{"formula": "Cs2TiS3", "sg": "Cmcm", "xc": "DFT (r2SCAN)", "remark": "without LO-TO splitting", "highest phonon wavenumber at q = 0 (without LO–TO splitting) [cm⁻¹]": 453}
{"formula": "intermetallic PtCoNiAl3", "sg": "P4mm, No. 99", "xc": "SevenNet-0 (machine-learned potential)", "remark": "without LO-TO splitting", "highest phonon wavenumber at q = 0 (without LO–TO splitting) [cm⁻¹]": 324}
{"formula": "LiBaCl3", "sg": "R-3c", "xc": "DFT (r2SCAN)", "remark": "without LO-TO splitting", "highest phonon wavenumber at q = 0 (without LO–TO splitting) [cm⁻¹]": 314}
{"formula": "anatase TiO2", "sg": "I41/amd", "experiment": "highest zone-centre phonon 639 cm⁻¹ (anatase, powder, Raman)", "xc": "DFT (PBEsol)", "remark": "without LO-TO splitting", "highest phonon wavenumber at q = 0 (without LO–TO splitting) [cm⁻¹]": 621}
{"formula": "intermetallic Nb2Mo3", "sg": "R-3m, No. 166", "xc": "DFT (r2SCAN)", "remark": "without LO-TO splitting", "highest phonon wavenumber at q = 0 (without LO–TO splitting) [cm⁻¹]": 245}
{"formula": "osmium", "sg": "P6_3/mmc, No. 194", "xc": "SevenNet-l3i5 (machine-learned potential)", "remark": "without LO-TO splitting", "highest phonon wavenumber at q = 0 (without LO–TO splitting) [cm⁻¹]": 193}
{"formula": "lithium fluoride", "sg": "Fm-3m, No. 225", "experiment": "highest zone-centre phonon 305.2 cm⁻¹", "xc": "DFT (PBE)", "remark": "without LO-TO splitting", "highest phonon wavenumber at q = 0 (without LO–TO splitting) [cm⁻¹]": 270}
{"formula": "δ-hafnium nitride", "case": "-0.8% uniaxial strain along [110]", "xc": "DFT (r2SCAN)", "remark": "without LO-TO splitting", "highest phonon wavenumber at q = 0 (without LO–TO splitting) [cm⁻¹]": 500}